With HSE06, we obtain for Tb6OsI10 in P-1, no. 2 (remark: 4f moments left out) a sizes of the largest moments within atomic spheres (Os) of 0.11 μB. Calculations on MgSc2I6 in C2/m, no. 12 with HSE06 yield a sizes of the largest moments within atomic spheres (Sc) of 0.60 μB. Calculations on Mn5(HAsO4)2(AsO4)2·4H2O in C2/c, no. 15 with HSE06 yield a sizes of the largest moments within atomic spheres (Mn) of 4.27 μB. With HSE06, we obtain for Ba2CuTeO6 in I4/mmm a sizes of the largest moments within atomic spheres (Cu) of 0.77 μB. Calculations on Cs2KSnBr6 in I4/m, no. 87 with HSE06 yield a sizes of the largest moments within atomic spheres (Sn) of 0.25 μB. Calculations on C32H28CuN4O8 in P-1 with HSE06 yield a sizes of the largest moments within atomic spheres (Cu) of 0.73 μB. Calculations on CoRh2F11 in Iba2 with HSE06 yield a sizes of the largest moments within atomic spheres (Co) of 2.75 μB, a sizes of the largest moments within atomic spheres (Rh) of 0.76 μB and a sizes of the largest moments within atomic spheres (F) of 0.14 μB. With HSE06, we obtain for T′-phase Sm2CuO4 (remark: 4f moments left out) a sizes of the largest moments within atomic spheres (Cu) of 0.66 μB. With HSE06, we obtain for Sr2CuFeO6 in Fm-3m a sizes of the largest moments within atomic spheres (Fe) of 3.39 μB and a sizes of the largest moments within atomic spheres (O) of 0.14 μB. Calculations on RaMn2O3 in Immm, no. 71 with HSE06 yield a sizes of the largest moments within atomic spheres (Mn) of 4.07 μB. Calculations on Cs2Li2FeO4 in P-1 with HSE06 yield a sizes of the largest moments within atomic spheres (Fe) of 3.01 μB and a sizes of the largest moments within atomic spheres (O) of 0.14 μB. With HSE06, we obtain for Ce4NbO10 in R-3m, no. 166 a sizes of the largest moments within atomic spheres (Ce) of 0.49 μB. When Mn2CrSbO6 (P21/c) is measured, the ordered moment is 4.8 μB (for Mn, 2 K, neutron powder diffraction) and the ordered moment is 2.7 μB (for Cr, 2 K, neutron powder diffraction). Calculations on Mn2CrSbO6 in P21/c, no. 14 with HSE06 yield a sizes of the largest moments within atomic spheres (Mn) of 4.22 μB and a sizes of the largest moments within atomic spheres (Cr) of 2.46 μB. Calculations on Li2CuF4 in P4122, no. 91 with HSE06 yield a sizes of the largest moments within atomic spheres (Cu) of 0.82 μB. Calculations on RaPa2S5 in I4/mcm, no. 140 with HSE06 yield a sizes of the largest moments within atomic spheres (Pa) of 0.83 μB. Calculations on Ca2NiRuO6 in C2/m, no. 12 with HSE06 yield a sizes of the largest moments within atomic spheres (Ni) of 1.69 μB, a sizes of the largest moments within atomic spheres (Ru) of 1.14 μB and a sizes of the largest moments within atomic spheres (O) of 0.13 μB.